Simulation summary

According to r2SCAN+U, SnMnZnO4 in #91 (at 600 K) has a lattice thermal conductivity of 3.3 W/(m K), an isotopically pure lattice thermal conductivity of 3.3 W/(m K), a lattice thermal conductivity in 100 nm grains of 2.4 W/(m K), a lattice thermal diffusivity of 1.0 mm²/s, an isochoric heat capacity of 3.21 MJ/(m³ K) and a heat capacity weighted anharmonic linewidth percent of frequency of 5.6.
At the DFT (r2SCAN) level, cementite-type Pd3Si (at 600 K) (remark: metallic, and in good metals electrons carry most of the heat; by r2SCAN, their part is 30 W/(m K) at 300 K; the lattice part leaves out scattering by electrons, so may be too high) shows a lattice thermal conductivity of 1.4 W/(m K), an isotopically pure lattice thermal conductivity of 1.4 W/(m K), a lattice thermal conductivity in 100 nm grains of 1.3 W/(m K), a lattice thermal diffusivity of 0.50 mm²/s, an isochoric heat capacity of 2.80 MJ/(m³ K) and a heat capacity weighted anharmonic linewidth percent of frequency of 4.3.
At the r2SCAN+U level, Ca(VO)2(PO4)2 in Fdd2 (at 600 K) shows a lattice thermal conductivity (a) of 2.1 W/(m K), a lattice thermal conductivity (b) of 1.9 W/(m K) and a lattice thermal conductivity (c) of 2.8 W/(m K).
In the lab, GeO2 (P42/mnm) shows a thermal conductivity of 52.9 W/(m K) (film, 1100 nm, along c, 300 K, time-domain thermoreflectance). According to DFT (r2SCAN), germanium dioxide in #122 (at 300 K) has a lattice thermal conductivity (a) of 12 W/(m K), a lattice thermal conductivity (b) of 12 W/(m K) and a lattice thermal conductivity (c) of 7.9 W/(m K).
At the r2SCAN+rVV10 level, Mg2P2Se6 in #12 (at 300 K) shows a lattice thermal conductivity of 5.3 W/(m K), an isotopically pure lattice thermal conductivity of 5.4 W/(m K), a lattice thermal conductivity in 100 nm grains of 3.1 W/(m K), a lattice thermal diffusivity of 3.4 mm²/s, an isochoric heat capacity of 1.55 MJ/(m³ K) and a heat capacity weighted anharmonic linewidth percent of frequency of 1.6.
According to DFT (r2SCAN), rhodium(III) sulfide in #60 (at 600 K) has a lattice thermal conductivity (a) of 8.3 W/(m K), a lattice thermal conductivity (b) of 11 W/(m K) and a lattice thermal conductivity (c) of 10 W/(m K).
At the r2SCAN+rVV10 level, Ba4TeS3 in #65 (at 300 K) shows a lattice thermal conductivity (a) of 3.0 W/(m K), a lattice thermal conductivity (b) of 2.5 W/(m K) and a lattice thermal conductivity (c) of 3.2 W/(m K).
According to DFT (r2SCAN), PtCuLa4Ba2O10 in #65 (at 600 K) has a lattice thermal conductivity (a) of 1.5 W/(m K), a lattice thermal conductivity (b) of 1.5 W/(m K) and a lattice thermal conductivity (c) of 1.8 W/(m K).